First-principles data

We ran r2SCAN+rVV10, harmonic on Au₃La₃Sb₄ (space group I4̄3d, no. 220) and found that its lattice vibrational entropy (r2SCAN, T = 298 K) is 448 J/(mol K), its ω_min at cell-doubling q-points (r2SCAN, negative if imaginary) is 40 cm^-1, its max. phonon frequency at q = 0 (r2SCAN, without NAC) is 153 cm^-1, its average phonon frequency (r2SCAN) is 102 cm^-1, its ZPVE (r²SCAN) is 18.9 meV/atom and its high-to-low edge ratio of the lowest-lying vibrational band gap at the r2SCAN level (1 if no gap opens) is 1.13.
We ran r2SCAN+rVV10, harmonic on half-Heusler PtYSb and found that its lattice vibrational entropy (r2SCAN, T = 298 K) is 115.8 J/(mol K), its ω_min at cell-doubling q-points (r2SCAN, negative if imaginary) is 69 cm^-1, its max. phonon frequency at q = 0 (r2SCAN, without NAC) is 188 cm^-1, its average phonon frequency (r2SCAN) is 132 cm^-1, its ZPVE (r²SCAN) is 24.6 meV/atom and its high-to-low edge ratio of the lowest-lying vibrational band gap at the r2SCAN level (1 if no gap opens) is 1.2.
When CsIrS2 (space group P63/mmc) is calculated with r2SCAN, harmonic, the lattice vibrational entropy (r2SCAN, T = 298 K) is 127.6 J/(mol K), the ω_min at cell-doubling q-points (r2SCAN, negative if imaginary) is 24 cm^-1, the max. phonon frequency at q = 0 (r2SCAN, without NAC) is 343 cm^-1, the average phonon frequency (r2SCAN) is 203 cm^-1, the ZPVE (r²SCAN) is 37.8 meV/atom and the softest unstable phonon frequency calculated with the r2SCAN functional (negative, or 0 if there is none) is 0 cm^-1.
We ran r2SCAN, harmonic on W₂Te₃O₁₅ (space group P2/c, no. 13) and found that its lattice vibrational entropy (r2SCAN, T = 298 K) is 340 J/(mol K), its ω_min at cell-doubling q-points (r2SCAN, negative if imaginary) is 13 cm^-1, its max. phonon frequency at q = 0 (r2SCAN, without NAC) is 1066 cm^-1, its average phonon frequency (r2SCAN) is 409 cm^-1, its ZPVE (r²SCAN) is 76.0 meV/atom and its softest unstable phonon frequency calculated with the r2SCAN functional (negative, or 0 if there is none) is 0 cm^-1.
When stannite Cu2HgGeS4 (space group I-42m) is calculated with r2SCAN, harmonic, the lattice vibrational entropy (r2SCAN, T = 298 K) is 270.4 J/(mol K), the ω_min at cell-doubling q-points (r2SCAN, negative if imaginary) is 36 cm^-1, the max. phonon frequency at q = 0 (r2SCAN, without NAC) is 373 cm^-1, the average phonon frequency (r2SCAN) is 192 cm^-1, the ZPVE (r²SCAN) is 35.7 meV/atom and the softest unstable phonon frequency calculated with the r2SCAN functional (negative, or 0 if there is none) is 0 cm^-1.
In experiments on AlBaGeH (P3m1), the highest zone-centre phonon is 1250 cm⁻¹ (powder, infrared and inelastic neutron scattering). When AlBaGeH (space group P3m1, no. 156) is calculated with r2SCAN, harmonic, the lattice vibrational entropy (r2SCAN, T = 298 K) is 108.0 J/(mol K), the ω_min at cell-doubling q-points (r2SCAN, negative if imaginary) is 70 cm^-1, the max. phonon frequency at q = 0 (r2SCAN, without NAC) is 1320 cm^-1, the average phonon frequency (r2SCAN) is 380 cm^-1, the ZPVE (r²SCAN) is 70.8 meV/atom and the softest unstable phonon frequency calculated with the r2SCAN functional (negative, or 0 if there is none) is 0 cm^-1.
Experimentally, CdTe (F-43m) has a standard entropy of 96.36 J/(mol K) (298 K, third-law analysis of published vapour-pressure and emf measurements) and a highest zone-centre phonon of 141 cm⁻¹ (Raman scattering). We ran r2SCAN, harmonic on wurtzite CdTe and found that its lattice vibrational entropy (r2SCAN, T = 298 K) is 95.6 J/(mol K), its ω_min at cell-doubling q-points (r2SCAN, negative if imaginary) is 24 cm^-1, its max. phonon frequency at q = 0 (r2SCAN, without NAC) is 142 cm^-1, its average phonon frequency (r2SCAN) is 99 cm^-1, its ZPVE (r²SCAN) is 18.4 meV/atom and its softest unstable phonon frequency calculated with the r2SCAN functional (negative, or 0 if there is none) is 0 cm^-1.
When half-Heusler PtLuSb is calculated with r2SCAN, harmonic, the lattice vibrational entropy (r2SCAN, T = 298 K) is 121.5 J/(mol K), the ω_min at cell-doubling q-points (r2SCAN, negative if imaginary) is 65 cm^-1, the max. phonon frequency at q = 0 (r2SCAN, without NAC) is 147 cm^-1, the average phonon frequency (r2SCAN) is 119 cm^-1, the ZPVE (r²SCAN) is 22.1 meV/atom and the softest unstable phonon frequency calculated with the r2SCAN functional (negative, or 0 if there is none) is 0 cm^-1.
We ran r2SCAN, harmonic on NiWB₂ (space group P2₁/m, no. 11) and found that its lattice vibrational entropy (r2SCAN, T = 298 K) is 81.2 J/(mol K), its ω_min at cell-doubling q-points (r2SCAN, negative if imaginary) is 56 cm^-1, its max. phonon frequency at q = 0 (r2SCAN, without NAC) is 847 cm^-1, its average phonon frequency (r2SCAN) is 376 cm^-1, its ZPVE (r²SCAN) is 70.0 meV/atom and its softest unstable phonon frequency calculated with the r2SCAN functional (negative, or 0 if there is none) is 0 cm^-1.
When AgRbSe₄ (space group P2₁2₁2₁, no. 19) is calculated with r2SCAN+rVV10, harmonic, the lattice vibrational entropy (r2SCAN, T = 298 K) is 272.4 J/(mol K), the ω_min at cell-doubling q-points (r2SCAN, negative if imaginary) is 16 cm^-1, the max. phonon frequency at q = 0 (r2SCAN, without NAC) is 250 cm^-1, the average phonon frequency (r2SCAN) is 113 cm^-1, the ZPVE (r²SCAN) is 21.0 meV/atom and the high-to-low edge ratio of the lowest-lying vibrational band gap at the r2SCAN level (1 if no gap opens) is 1.15.
When Ba5(AsO4)3Cl (space group P63/m) is calculated with r2SCAN, harmonic, the lattice vibrational entropy (r2SCAN, T = 298 K) is 567 J/(mol K), the ω_min at cell-doubling q-points (r2SCAN, negative if imaginary) is 38 cm^-1, the max. phonon frequency at q = 0 (r2SCAN, without NAC) is 851 cm^-1, the average phonon frequency (r2SCAN) is 313 cm^-1, the ZPVE (r²SCAN) is 58.3 meV/atom and the softest unstable phonon frequency calculated with the r2SCAN functional (negative, or 0 if there is none) is 0 cm^-1.